Formula, Symmetry, Case, Method, Remark, Result, observed
post-aragonite SrCO3, Pmmn, -, HSE06 hybrid DFT, -, computed lowest direct band-gap energy E_dir 6.719 eV, -
Ti2Se3 (titanium selenide), "P2_1/m, #11", "(010) slab, 5.3 Å film", r2SCAN meta-GGA, doubtful: the gap is so narrow that the bands may be crossed or inverted, computed lowest direct band-gap energy E_dir 0.217 eV, -
chalcopyrite ZnGeAs2, "I-42d, #122", -2% uniaxial strain along [100], evGW0@r2SCAN, -, computed lowest direct band-gap energy E_dir 1.169 eV, unstrained ZnGeAs2 (I-42d): band gap = 1.15 eV
Mg4Sb2O, I4/mmm, -, HSE06 hybrid DFT, -, computed lowest direct band-gap energy E_dir 1.388 eV, -
C8H10, "Pbca, #61", -3% biaxial strain in the (100) plane, SG4, -, computed lowest direct band-gap energy E_dir 5.737 eV, -
GeS2, "P3_121, #152", -1.5% biaxial strain in the (0001) plane, DFT (PBEsol), -, computed lowest direct band-gap energy E_dir 1.732 eV, -
CdAl4P4Te, "R3m, #160", -1% uniaxial strain along [11-20], HISS, -, "computed lowest direct band-gap energy E_dir 2.019 eV; E_strain 0.844 meV/atom; uniaxial stress (+ tensile, − compressive) -1.209 GPa", -
MgS (magnesium sulfide), "R3m, #160", -, TASK, -, computed lowest direct band-gap energy E_dir 5.961 eV, -